r2SCAN+U gives Ba2SrFe2O6 (I4/mmm) (temperature: 600 K) a frequency at 50% cumulative lattice thermal conductivity of 57 cm⁻¹ and a frequency at 90% cumulative lattice thermal conductivity of 315 cm⁻¹.
Experimentally, ScVO4 (zircon, I41/amd) has a bulk modulus of 178 GPa (300 K, high-pressure powder XRD). GGA-PBEsol predicts that scheelite-type ScVO4 (I41/a) has a bulk modulus of 172 GPa.
r²SCAN predicts that Rb2UO4 (rubidium monouranate) (I4/mmm) (temperature: 300 K) has a cubic force at classical thermal amplitudes (% of harmonic) of 17, a four-phonon percentage of the total scattering rate of heat-carrying phonons of 15 and a percentage contribution of tunneling to thermal conductivity of 6.
r2SCAN+U predicts that CoBO3 (P-1) has an energy above the ground-state hull of 114 meV atom⁻¹ and a density ρ of 3.30 g/cm³.
PBEsol+DMFT at 600 K with a fixed double counting predicts that V2Fe4BeSi (P4/mmm) (double counting: fixed, bands: pbesol, kelvin: 600) has a magnetic-ion character at the poorer band edge in DMFT, set to 0 if gapless or if a wide band determines the gap of 0.00 %.
r2SCAN+rVV10 predicts that CoAl(110) on Al2O3(11−20) (corundum structure) (remark: this method failed a lab check: a work of adhesion's change between two substrates) has a work of separation W_sep of 1.29 J m⁻², an adhesion energy Wad (capped at twice the metal's surface energy) of 1.29 J m⁻² and an equilibrium contact angle of 121 deg.
r²SCAN predicts that the (100) surface of KBaTaReO6 (F-43m) has a γ_surf of 1.3 J m⁻².
r²SCAN gives MgPa2S5 (Pbam) an energy separation to the next valence band of the same spin of 0.11 eV.
r2SCAN+rVV10 predicts that CaNiF6 (R-3) (uniaxial strain ∥ [1-100]: +4.5%) has a strain energy Es of 1.789 meV atom⁻¹ and a uniaxial normal stress (compression negative) of 1.035 GPa.
r2SCAN+rVV10 and r2SCAN predicts that Pb9TiO11 (P4) has a main Raman peak position of 145 cm⁻¹, a Raman peak area percent (strongest line) of 44, a Raman scattering efficiency S of the strongest mode of 1300 ×10⁻⁹ per cm per sr, a Raman efficiency (total) of 2900 ×10⁻⁹ per cm per sr and an average electronic contribution to the dielectric constant of 6.16.
r²SCAN gives Pd7Ag (Fm-3m) a largest atomic magnetic moment of 0.30 μB, a μ0M of 0.19 T, an abs((N_↑ − N_↓)/(N_↑ + N_↓)) at EF of 36 % and an E(lowest non-FM order) − E(FM) of 5 meV per magnetic atom.
r²SCAN predicts that Sc3RuB7 (Cmcm) has a V/N of 10 Å³/atom.
vdW-DF-cx gives RuGa2 (P4/mmm) a V/N of 17 Å³/atom.
r²SCAN predicts that Ac3O4I (P4/mmm) (temperature: 600 K) has a phononic part of the thermal conductivity for heat flow along the crystallographic a axis of 2.6 W/m-K, a lattice contribution to the b-axis thermal conductivity of 2.6 W/m-K and a lattice thermal conductivity κl in the c direction of 0.44 W/m-K.
r²SCAN predicts that Ni4As3SeS4 (R3) has a shear elastic modulus of 61.3 GPa, a modulus of elasticity of 153 GPa, a Poisson ratio (ν) of 0.24, a density ρ of 5.90 g/cm³, a bulk modulus −V(∂P/∂V) of 99.7 GPa and a Ranganathan–Ostoja-Starzewski anisotropy index of 0.02.
GGA-PBEsol gives 8H-zinc(II) sulfide a lowest zone-center optical phonon frequency (negative if imaginary) of 33.22 cm⁻¹.
r2SCAN + spin-orbit coupling predicts that Hf2CrZn (P4/mmm) has a spin contribution to the magnetization of 0.25 T.
SG4 gives Zr4NbGa3 (I4/mmm) a ΔEf of -0.5 eV atom⁻¹.
r²SCAN predicts that CaDyCuSe3 (Cmcm) has a VB1–VB2 splitting of 0.00 eV.
PBEsol+DMFT at 600 K with a fixed double counting, paramagnetic predicts that TlCr3S5 (C2/m) has a DMFT gap in the paramagnetic phase of 0.7 eV, a largest DMFT instantaneous local moment m_inst along the spin quantisation axis of 3.32 μB and a long-time local moment from DMFT of 3.09 μB.
r²SCAN predicts that a dilute La solute in MnCu7 (Fm-3m) (remark: it replaces Cu; with a chemical potential of 0.0 eV for the replaced atom) has an enthalpy of dissolution of the solute from its elemental form of 1.92 eV.
r2SCAN+U shifted to the HSE06 gap predicts that K2U(PO4)2 (P-3) has a no(589 nm) of 1.60 and an index of refraction along c at a wavelength of 589 nm of 1.61.
r²SCAN predicts that AuScO2 (R-3m) has a phonon contribution to the Helmholtz free energy (T = 50 K) of 57 meV atom⁻¹, a phonon contribution to the Helmholtz free energy (T = 100 K) of 54 meV atom⁻¹, a phonon contribution to the Helmholtz free energy (T = 200 K) of 41 meV atom⁻¹, a phonon contribution to the Helmholtz free energy (T = 298 K) of 20 meV atom⁻¹, a phonon contribution to the Helmholtz free energy (T = 600 K) of -83 meV atom⁻¹ and a phonon contribution to the Helmholtz free energy (T = 1000 K) of -275 meV atom⁻¹.
r2SCAN+rVV10 predicts that K2YbMgBi2 (P-4m2) (temperature: 300 K) has a v_median of heat carriers along the axis of largest κ of 1.2 km/s and a median τph (heat carriers, highest-κ direction) of 21 ps.
r2SCAN shifted to the HSE06 gap predicts that K2LiGa3F12 (R-3m) has a direct optical absorption onset E_onset at 1 μm⁻¹ of 8.13 eV, a calculated excess of the optical onset over the energy gap of 0.36 eV, a direct optical absorption onset E_onset at 10 μm⁻¹ of 8.91 eV, an α_dir(589 nm) of 0.00 per μm and a theoretical maximum power conversion efficiency of a 0.5 μm thick solar cell from direct absorption of 0.0 %.
HSE predicts that Ba3Ta2O8 (I41/a) has a ΔEf of -3.0 eV atom⁻¹.
HSE06 + spin-orbit coupling gives electrons in La2Si2O7 (lanthanum pyrosilicate) (P21/c) a maximum power factor divided by relaxation time at 300 K with a Seebeck coefficient magnitude of at least 100 μV/K of 3.5 ×10¹⁰ W/(m K² s).
r2SCAN+rVV10 predicts that AsTeSe glass (atomic ratio As:Te:Se = 5:32:63) (remark: a learned potential made the glass) has a harmonic phonon specific heat at 500 K of 0.261 J/g·K and a harmonic phonon specific heat at 600 K of 0.262 J/g·K.
r²SCAN gives BaSrGe (P4/nmm) a ∂Eg/∂p of -79.9 meV/GPa, a calculated slope of Eg versus the natural logarithm of volume of 2.01 eV, a calculated derivative of the smallest direct gap with respect to ln V of 2.01 eV and a bulk modulus −V(∂P/∂V) of 25.2 GPa.
r2SCAN+rVV10 predicts that Ba3NbP3O (Pnma) has a ∂Eg/∂p of -0.3 meV/GPa, a calculated slope of Eg versus the natural logarithm of volume of 0.01 eV and a bulk modulus −V(∂P/∂V) of 45.0 GPa.
HSE gives a zirconium substitutional on tantalum (ZrTa) (next to 2 Ir and 6 W) in Ta4W3Ir (Pmmm) (site fraction 1/16) a N(E) within ~0.4 eV of EF of 0.431 states/eV per atom.
r²SCAN predicts that Zr2Ge (I4/mcm) has a ΔEf of -0.8 eV atom⁻¹.